Values from experiment

## Hg2Br2 (tetragonal, I4/mmm, Z = 2)
Experimental results
conventional cell volume: 241.6 Å³

## TlTbS2 (alpha-NaFeO2 type, R-3m, hexagonal axes, 12 atoms per cell)
Experimental results
conventional cell volume: 320.9 Å³

## HfSb (FeSi type (B20), P213, 8 atoms per cell)
Experimental results
conventional cell volume: 174.7 Å³

## Cu4O3 (I41/amd, 28 atoms per cell, diffraction)
Experimental results
conventional cell volume: 338.4 Å³

## TbPtSn (Fe2P type, P-62m, 9 atoms per cell)
Experimental results
conventional cell volume: 191.6 Å³

## C5H4AgNO3S (C2, 60 atoms per cell, 173 K, diffraction)
Experimental results
conventional cell volume: 654.7 Å³

## BaCo2(AsO4)2 (trigonal honeycomb, R-3, hexagonal axes, Z = 3, hexagonal setting, powder XRD)
Experimental results
conventional cell volume: 509.4 Å³

## BaTiO3 (tetragonal, P4mm, Z = 1)
Experimental results
conventional cell volume: 63.65 Å³